DFT results

When LiZn(SO4)F (Pnma) is calculated with r²SCAN (remark: without LO-TO splitting), the top optical phonon is 1202 cm-1.
We ran r²SCAN on BaPt(PO4)2 (#12) (remark: without LO-TO splitting) and found that its top optical phonon is 1195 cm-1.
When xenotime ErPO4 is calculated with r2SCAN0 (remark: without LO-TO splitting), the top optical phonon is 1106 cm-1. Measurements on ErPO4 (I41/amd) find a highest zone-centre phonon of 1060 cm⁻¹ (single crystal, 295 K, polarised Raman scattering).
We ran GGA-PBEsol on Sc3CoAl3Ge2 (P-62m) (+1.5% biaxial strain in the (10-10) plane) (remark: without LO-TO splitting) and found that its top optical phonon is 384 cm-1.
When FeCrTeO6 (#102) is calculated with r2SCAN+U (remark: without LO-TO splitting), the top optical phonon is 776 cm-1.
When SrBi2Al2O7 (#155) is calculated with r²SCAN (remark: without LO-TO splitting), the top optical phonon is 926 cm-1.
When Ba2PI (#166) is calculated with AM05 (remark: without LO-TO splitting), the top optical phonon is 204 cm-1.
We ran HSE06 on ScGe2SbTe5 (#8) (remark: without LO-TO splitting) and found that its top optical phonon is 214 cm-1.
When Sc2SbS (#166) is calculated with r²SCAN (remark: without LO-TO splitting), the top optical phonon is 291 cm-1.
When Al4P3Bi (#121) is calculated with GGA-PBEsol (remark: without LO-TO splitting), the top optical phonon is 425 cm-1.
When CsCl-type CuZr (+3% uniaxial strain along [111]) is calculated with MEAM (force field) (remark: without LO-TO splitting), the top optical phonon is 188 cm-1.
When Pb2Sn2Se2TeS (#8) (+0.8% uniaxial strain along [010]) is calculated with HSE06 (remark: without LO-TO splitting), the top optical phonon is 179 cm-1.
When Ca2YSbO6 (#146) is calculated with r²SCAN (remark: without LO-TO splitting), the top optical phonon is 725 cm-1.
When LiAgPbF6 (#149) is calculated with GGA-PBEsol (remark: without LO-TO splitting), the top optical phonon is 446 cm-1.
We ran r2SCAN+U on SrGaMoO5 (#15) (remark: has imaginary modes; without LO-TO splitting) and found that its top optical phonon is 806 cm-1.
We ran PET-OMat-S (machine-learned potential) on Fe4Pt2Pd2Ni (#12) (remark: without LO-TO splitting) and found that its top optical phonon is 231 cm-1.
We ran HSE06 on ordered Hg0.25Zn0.75Te (#215) (remark: without LO-TO splitting) and found that its top optical phonon is 172 cm-1.
When Ba3TaO6 (#12) is calculated with r²SCAN (remark: has imaginary modes; without LO-TO splitting), the top optical phonon is 727 cm-1.
When ordered Ge1.5Si1.5C (#25) (at 4.5 GPa) is calculated with HSE06 (remark: without LO-TO splitting), the top optical phonon is 679 cm-1.
When ZrSe2 (#166) is calculated with r2SCAN+rVV10 (remark: without LO-TO splitting), the top optical phonon is 250 cm-1.
When TiV3O8 (P1) is calculated with r2SCAN+U (remark: without LO-TO splitting), the top optical phonon is 892 cm-1.
We ran GGA-PBEsol on Ti2AgAl3 (#166) (remark: without LO-TO splitting) and found that its top optical phonon is 526 cm-1.
When Mn2HfSe6 (#12) is calculated with r2SCAN+rVV10 (remark: without LO-TO splitting), the top optical phonon is 287 cm-1.
We ran GGA-PBEsol on HgSn3Te3Se (#38) (on the lattice of PbSn3Te3Se) (remark: without LO-TO splitting) and found that its top optical phonon is 129 cm-1.